r2SCAN shifted to the HSE06 gap gives hexagonal BaGaBO3F2 (space group P63/m, hexagonal) a refractive index n (λ → ∞) of 1.65, an electronic part of the relative permittivity (εel) of 2.73, an index of refraction n for 589 nm light of 1.67, a long-wavelength birefringence of 0.044, an optical birefringence at 589 nm of 0.046 and an Abbe number (νd) of 76.

r2SCAN shifted to the HSE06 gap gives α-BiB3O6 (space group C2) a refractive index n (λ → ∞) of 1.80, an electronic part of the relative permittivity (εel) of 3.25, an index of refraction n for 589 nm light of 1.83, a long-wavelength birefringence of 0.116, an optical birefringence at 589 nm of 0.123 and an Abbe number (νd) of 42. In experiments on BiB3O6 (C2), the refractive index is 1.784 (single crystal, at 1064 nm, middle principal value, 298 K) and the electronic permittivity is 2.9 (monoclinic, single crystal, along b, 300 K, polarized IR reflectivity).

r2SCAN+rVV10 shifted to the HSE06 gap gives RaOs2F12 (space group P-1) a refractive index n (λ → ∞) of 1.67, an electronic part of the relative permittivity (εel) of 2.79, an index of refraction n for 589 nm light of 1.69, a long-wavelength birefringence of 0.023, an optical birefringence at 589 nm of 0.025 and an Abbe number (νd) of 39.

r2SCAN+rVV10 shifted to the HSE06 gap gives triclinic C18H22CuN4O6 (space group P-1, triclinic) a refractive index n (λ → ∞) of 1.69, an electronic part of the relative permittivity (εel) of 2.85, an index of refraction n for 589 nm light of 1.72, a long-wavelength birefringence of 0.271, an optical birefringence at 589 nm of 0.304 and an Abbe number (νd) of 31.

r2SCAN+rVV10 shifted to the HSE06 gap predicts that AgBSe2 (space group C2/c) has a refractive index n (λ → ∞) of 2.73, an electronic part of the relative permittivity (εel) of 7.43, an index of refraction n for 589 nm light of 3.01, a long-wavelength birefringence of 0.263, an optical birefringence at 589 nm of 0.388 and a direct-transition absorption onset at α = 1 × 10⁴ cm⁻¹ of 2.34 eV.

r2SCAN shifted to the HSE06 gap gives orthorhombic Li2Se2O7 (space group Pnma, orthorhombic) a refractive index n (λ → ∞) of 1.67, an electronic part of the relative permittivity (εel) of 2.80, an index of refraction n for 589 nm light of 1.69, a long-wavelength birefringence of 0.012, an optical birefringence at 589 nm of 0.011 and an Abbe number (νd) of 46.

r2SCAN+U shifted to the HSE06 gap gives monoclinic Al7CoBi4O18 (space group P2, monoclinic) a refractive index n (λ → ∞) of 2.00, an electronic part of the relative permittivity (εel) of 4.00, an index of refraction n for 589 nm light of 2.05, a long-wavelength birefringence of 0.026, an optical birefringence at 589 nm of 0.025 and an Abbe number (νd) of 29.

r2SCAN+rVV10 shifted to the HSE06 gap gives monoclinic C18H18O6Zn (space group C2, monoclinic) a refractive index n (λ → ∞) of 1.83, an electronic part of the relative permittivity (εel) of 3.35, an index of refraction n for 589 nm light of 1.91, a long-wavelength birefringence of 0.065, an optical birefringence at 589 nm of 0.110 and an Abbe number (νd) of 12.

r2SCAN shifted to the HSE06 gap gives cubic ordered ZnSe0.875S0.125 (space group F-43m, cubic) a refractive index n (λ → ∞) of 2.44, an electronic part of the relative permittivity (εel) of 5.96, an index of refraction n for 589 nm light of 2.60, a direct-transition absorption onset at α = 1 × 10⁴ cm⁻¹ of 2.50 eV, a calculated blueshift of the absorption onset from the bandgap of 0.02 eV and a direct-transition absorption onset at α = 10 × 10⁴ cm⁻¹ of 3.79 eV.

r2SCAN+rVV10 shifted to the HSE06 gap predicts that monoclinic PbLi2I4 (space group C2/m, monoclinic) has a refractive index n (λ → ∞) of 2.23, an electronic part of the relative permittivity (εel) of 4.97, an index of refraction n for 589 nm light of 2.37, a long-wavelength birefringence of 0.091, an optical birefringence at 589 nm of 0.119 and an Abbe number (νd) of 11.

r2SCAN+rVV10 shifted to the HSE06 gap gives CsAg2TaS4 (space group Ama2) a refractive index n (λ → ∞) of 2.23, an electronic part of the relative permittivity (εel) of 4.95, an index of refraction n for 589 nm light of 2.35, a long-wavelength birefringence of 0.086, an optical birefringence at 589 nm of 0.097 and an Abbe number (νd) of 12.

r2SCAN+U shifted to the HSE06 gap predicts that Rb2CuNiO4 (space group Fdd2) has a refractive index n (λ → ∞) of 1.80, an electronic part of the relative permittivity (εel) of 3.23, an index of refraction n for 589 nm light of 1.88, a long-wavelength birefringence of 0.492, an optical birefringence at 589 nm of 0.607 and an Abbe number (νd) of 13.

r2SCAN+rVV10 shifted to the HSE06 gap gives monoclinic Y2I2Cl (space group C2/m, monoclinic) a refractive index n (λ → ∞) of 2.76, an electronic part of the relative permittivity (εel) of 7.60, an index of refraction n for 589 nm light of 2.13, a long-wavelength birefringence of 0.276, an optical birefringence at 589 nm of 0.700 and a direct-transition absorption onset at α = 1 × 10⁴ cm⁻¹ of 1.19 eV.

r2SCAN shifted to the HSE06 gap gives Sr2MgUO6 (space group P21/c) a refractive index n (λ → ∞) of 1.94, an electronic part of the relative permittivity (εel) of 3.78, an index of refraction n for 589 nm light of 1.98, a long-wavelength birefringence of 0.013, an optical birefringence at 589 nm of 0.014 and an Abbe number (νd) of 34.

r2SCAN+U shifted to the HSE06 gap predicts that trigonal FeGdTeO6 (space group P-31c, trigonal) has a refractive index n (λ → ∞) of 1.96, an electronic part of the relative permittivity (εel) of 3.86, an index of refraction n for 589 nm light of 2.01, a long-wavelength birefringence of 0.070, an optical birefringence at 589 nm of 0.079 and an Abbe number (νd) of 29.

r2SCAN shifted to the HSE06 gap gives trigonal Np2N2Se (space group P-3m1, trigonal) a refractive index n (λ → ∞) of 3.27, an electronic part of the relative permittivity (εel) of 10.7, an index of refraction n for 589 nm light of 4.90, a long-wavelength birefringence of 0.321, an optical birefringence at 589 nm of 1.893 and a direct-transition absorption onset at α = 1 × 10⁴ cm⁻¹ of 1.98 eV.